First-principles data

| Compound | Space group | Case | Functional | Volume [Å³ per atom] | lab value |
|---|---|---|---|---|---|
| Ru7Co intermetallic | No. 225 | - | DFT-r2SCAN | 13.2 | - |
| Na3HF2 | Immm | - | DFT-PBEsol | 12.8 | - |
| spinel Co2ZnO4 | - | - | HSEsol | 9.1 | - |
| Nb2Ru5Si (niobium ruthenium silicide) | No. 55 | - | DFT-r2SCAN | 14.3 | - |
| As2Po | No. 164 | - | r²SCAN+rVV10 | 25.9 | - |
| KAlTe2 (potassium aluminum telluride) | No. 84 | biaxially strained by +1.5% in the (001) plane | MACE-MPA-0+D3(BJ) (machine-learned potential) | 46.4 | - |
| 2H β-GaSe | - | biaxially strained by +1% in the (10-10) plane | rVV10 | 26.2 | unstrained GaSe (P63/mmc): volume = 24.24 Å³/atom (diffraction) |
| Sr2Zn4Ga intermetallic | No. 11 | - | DFT-r2SCAN | 22.4 | - |